Simulation summary

According to r²SCAN+rVV10, As2PdSe2 (R-3m, no. 166) has a formation energy per atom of -0.2 eV/atom. At the r²SCAN+rVV10 level, a vertical phosphorene/BiOBr heterostructure of monolayers shows an interfacial binding energy (Eb) of 13.61 meV Å⁻², a d_int of 3.526 Å and an interface dipole potential step of 0.069 eV. At the r²SCAN+rVV10 with HSE06 band edges level, a vertical SnSb2Te4/PtTe2 heterostructure of monolayers (remark: this method failed a lab check: barrier for holes) shows a valence band offset ΔEv (positive if lower in the top layer) of 0.404 eV. At the HSE06 hybrid DFT level, BaBr5Cs2Li (Cmc21, no. 36) shows a calculated smallest direct band-gap energy Eg,dir of 5.49 eV, a calculated SOC-corrected band gap of 5.30 eV and a calculated spin-orbit-corrected direct band-gap energy of 5.34 eV. At the r²SCAN+rVV10 level, an AlAs(110)/MgGeAs2(110) junction shows a work of separation of 1.73 J m⁻², a minimum distance across the interface of 2.41 Å and a dipole at the interface of 0.17 eV. According to r²SCAN+rVV10 with HSE06 band edges, the MoTe2 monolayer/TiN(100) interface (remark: this method failed a lab check: a barrier's change between two contacts, against spectra) has an electron barrier height of 0.198 eV and a hole barrier height of 1.178 eV. According to r²SCAN+rVV10, a PtCoO2(0001)/Nb4O5(100) junction has a work of separation of 5.29 J m⁻², a minimum interfacial distance of 2.12 Å and a work function difference (film minus the substrate) of 1.03 eV. According to r²SCAN+U+rVV10, CsAgCo2Cl6 (C2/c) has a minimum cobalt–chlorine bond distance d_min of 2.24 Å, a minimum silver–chlorine bond distance d_min of 2.71 Å and a minimum cesium–chlorine bond distance d_min of 3.38 Å. According to r2SCAN meta-GGA, Ag2Ca3Ge (P-3m1, no. 164) has an intraband plasma frequency of 3.38 eV, an rms Fermi velocity ⟨v_F²⟩^(1/2) of 5.74 ×10⁵ m/s, a product of resistivity and mean free path of 27.0 ×10⁻¹⁶ Ω m², a lowest Drude plasma frequency of 3.23 eV, a maximum plasma frequency of 3.45 eV and a product of resistivity and electron mean free path along the most favourable axis of 25.6 ×10⁻¹⁶ Ω m². According to r²SCAN+rVV10, a SnS(100)/CuNbO3(021) junction has a work of separation of 0.38 J m⁻², a minimum interfacial distance of 2.35 Å and an interfacial dipole energy of -0.76 eV. At the r²SCAN+rVV10 level, InSb2Te4 (R-3m, no. 166) shows an incompressibility of 35 GPa. According to r2SCAN meta-GGA, BrMoS (F-43m, no. 216) has a B/G of 1.60, a longitudinal speed of sound of 4.42 km/s, a shear wave velocity of 2.58 km/s, a Debye velocity of 2.87 km/s, a Debye temp. of 309 K and a κ_min of 0.70 W m-1 K-1. At the r²SCAN with HSE06 band edges level, lithium incorporated on the beryllium sublattice (Li_Be) in Ag2BeSe4Si (I-4, no. 82) (in the growth that favours it most) shows an E_form at the VBM (q = 0) of 0.90 eV and an E_form at the VBM (q = -1) of 1.09 eV. At the HSE06+BSE level, CH6BF4N3 (R3m, no. 160) (at 6 GPa) shows an Eb (lowest direct exciton) of 1.711 eV, a lowest bright exciton energy of 5.693 eV and a refractive index at 589 nm including excitonic effects of 1.622. According to r2SCAN meta-GGA, AlPd4Y5 (P4/mmm, no. 123) has a volume-normalized absorption cross section of a small nanosphere in water (400–700 nm) of 27 μm²/μm³ and a volume-normalized absorption cross section of a small nanosphere in water (700–1350 nm) of 7.4 μm²/μm³. At the r2SCAN meta-GGA level, AgGa2InLa (I-4m2, no. 119) shows a density of states at the Fermi level of 0.25 per eV per atom. At the r2SCAN meta-GGA level, AgCe5Sn3(0001) (P63/mcm, no. 193) (outermost layer Ce3Sn3, subsurface Ce2Ag and, on the other side, outermost layer Ce2Ag, subsurface Ce3Sn3) shows an average surface energy of 0.85 J m⁻² and a directionally averaged mean tensile surface stress f of 0.5 N/m. According to r2SCAN meta-GGA, Al5C3N (P63/mmc) (remark: without LO-TO splitting) has an ω_max(Γ) of 860 cm-1. Measurements on Al5C3N (P63mc) find a highest zone-centre phonon of 855 cm⁻¹ (powder, Raman backscattering). According to r2SCAN meta-GGA, largely disordered AlMg in contact with a-HfO2, with 2 interfacial O atoms per nm² (remark: a learned potential made the glass; this method failed its lab check) has an effective workfunction Φ_eff of 3.556 eV. At the r2SCAN meta-GGA level, Rh2SnY (I4/mmm, no. 139) shows a total DOS at the Fermi energy calculated with SOC of 0.35 per eV per atom. According to r²SCAN+rVV10, the SnS monolayer/Cu(111) interface has an unrelaxed work of separation W_sep of 1.025 J m⁻², an interlayer spacing at the contact of 2.512 Å, a contact work function of 4.986 eV and a ΔE_vac on adding the sheet of -0.868 eV. At the r2SCAN meta-GGA level, La2LiO4Rb (Cmcm, no. 63) shows a Vzz(Rb) of 3.77 ×10²¹ V/m², a (Vxx − Vyy)/Vzz at the Rb site of 0.68, a Rb quadrupolar coupling magnitude of 12.2 MHz, a highest pure quadrupole resonance frequency of rubidium of 6.53 MHz, a Vzz(Li) of 0.145 ×10²¹ V/m² and a (Vxx − Vyy)/Vzz at the Li site of 0.81. At the DFT (PBEsol) level, Rb2InLuS4 (P2/m) shows a hole effective mass mh* harmonically averaged over directions of 0.530 m_e, a VRH shear modulus G of 26.17 GPa, a Young's modulus E in the Hill approximation of 66.35 GPa, a Poisson's ratio (Voigt–Reuss–Hill average) of 0.268 and a longitudinal wave velocity of the polycrystalline aggregate of 4.120 km/s. According to DFT (PBEsol), BaCuGaSn2 (I4mm, no. 107) (on the lattice of BaPtGaSn2) has a resistivity ρ at 300 K of 16 micro-ohm cm. At the r2SCAN meta-GGA level, BaNiGa3 (Cmcm) shows an imaginary dielectric function ε2 (interband only) at 3 eV of 12 and an imaginary dielectric function ε2 (interband only) at 5 eV of 7.0. At the HSE06+D3 level, 3R-gallium monoselenide (+4.5% shear strain between [11-20] and [1-100]) shows a calculated E_gap of 1.8 eV. Measurements on unstrained GaSe (R3m) find a band gap of 2.0 eV. According to r2SCAN meta-GGA, CuGa6Pd5 (Cmmm, no. 65) has a width of the energy range where the principal components of Re ε differ in sign of 0.00 eV and an absorptive part ε2 of the interband dielectric function averaged from 800 to 2500 nm of 34. At the r2SCAN meta-GGA level, K2TeO3 (potassium tellurate(IV)) (P-3, no. 147) shows a Vzz(Te) of -39.8 ×10²¹ V/m², a (Vxx − Vyy)/Vzz at the Te site of 0.00, a Vzz(O) of 10.4 ×10²¹ V/m², a (Vxx − Vyy)/Vzz at the O site of 0.06, an O quadrupolar coupling magnitude of 6.44 MHz and a highest pure quadrupole resonance frequency of oxygen of 1.93 MHz. At the r²SCAN+rVV10 level, C19H15FO2 (P-1, no. 2) shows an E_above_hull of 177 meV atom⁻¹, a cohesion energy of 5.26 eV/atom and a ρ_calc of 1.40 g/cc. At the r2SCAN meta-GGA level, AgS2Y (P-421m, no. 113) (remark: signs depend on the cell's orientation) shows a d14 of 3.2 pC/N and a d36 of -6.2 pC/N. According to r²SCAN with HSE06 band edges, arsenic incorporated on the silicon sublattice (As_Si) in β-triboron silicide (site 8i at 0.23 0.25 0.56) has a (+/0) thermodynamic transition level above the valence band edge of 1.92 eV and a (+/0) thermodynamic transition level below the conduction band edge of 0.26 eV. At the r2SCAN meta-GGA level, Ba5Hf2N6 (P-1) shows an E_above_hull of 0.0 meV atom⁻¹, a cohesion energy of 5.19 eV/atom, a ρ_calc of 6.68 g/cc and a DFT+SOC formation energy of -1.217 eV/atom.